K2 N2 Si1 (Ibam, orthorhombic)
functional: DFT-HSE06
calculated band gap: 3.22 eV

In2 Sn3 Te4 (P3̄m1, trigonal)
functional: DFT-r2SCAN
calculated band gap: 0.00 eV

Br1 Ca2 P1 (R3̄m, rhombohedral)
functional: evGW0
calculated band gap: 3.23 eV

HgZn5S6 (Pm)
functional: DFT (LDA)
calculated band gap: 1.48 eV

K3 Mo2 O12 Ta2 (P4mm, tetragonal)
functional: DFT-r2SCAN
calculated band gap: 0.00 eV

Cs1 Ga1 O2 (Ima2, orthorhombic)
functional: DFT-HSE06
calculated band gap: 4.91 eV

Li2MoO4 (C2/c)
functional: DFT-HSE06
calculated band gap: 4.58 eV

Mg1 O3 Si1 (C2/m, monoclinic)
functional: DFT-PBEsol
calculated band gap: 4.49 eV
measured: Mg1 O3 Si1 (enstatite, Pbca): band gap 8.8 eV (300 K, normal-incidence specular reflectance)

Pt3 Se8 V2 (Pbam, orthorhombic)
functional: DFT-HSE06
calculated band gap: 0.81 eV

Ag1 Br2 Li1 (P4/mmm, tetragonal)
functional: DFT-HSE06
calculated band gap: 2.35 eV

Cl6 Li1 Nb1 (R3, rhombohedral)
functional: DFT-HSE06
calculated band gap: 3.33 eV

CsNbO3 (P21/c)
functional: DFT-HSE06
calculated band gap: 5.06 eV

Rb4Zr3Se14 (C2/c)
functional: DFT-HSE06
calculated band gap: 2.22 eV

cubic K3Bi (Fm-3m), at 1.5 GPa
functional: GW (G₀W₀@PBEsol)
calculated band gap: 1.05 eV

(111) body-centered cubic K surface, 21.4 Å thick film
functional: DFT-PBE
calculated band gap: 0.00 eV
measured: bulk K (Im-3m): band gap 0 eV (a metal, no gap)

Ga2 H7 Na1 (Pc, monoclinic)
functional: DFT-r2SCAN
calculated band gap: 5.17 eV

ordered BaHf₀.₅Zr₀.₅O₃ (P4/mmm, tetragonal)
functional: DFT-r2SCAN
calculated band gap: 3.93 eV

In1 La1 Mo2 O8 (P4/nnc, tetragonal)
functional: DFT-HSE06
calculated band gap: 3.67 eV

Cl6 Cs2 Li1 Sc1 (Fm3̄m, cubic)
functional: DFT-r2SCAN
calculated band gap: 4.25 eV

Cr1 O12 Sc6 (R3̄, rhombohedral)
functional: DFT-HSE06
calculated band gap: 1.93 eV

Pd2 Pu1 Si2 (I4/mmm, tetragonal)
functional: DFT-r2SCAN
calculated band gap: 0.00 eV

Hf2TiCN2 (P3m1)
functional: DFT-PBEsol
calculated band gap: 0.00 eV

La4 O12 Ti3 (R3̄, rhombohedral)
functional: DFT-HSE06
calculated band gap: 4.57 eV
measured: band gap 3.95 eV (powder, diffuse reflectance onset)

α-GeTe, +1.5% biaxial (0001) strain at constant perpendicular cell length
functional: rSCAN
calculated band gap: 0.68 eV
measured: unstrained GeTe (R3m): optical gap 0.8 eV (crystalline, approximate absorption edge, probably Burstein-shifted above the true gap)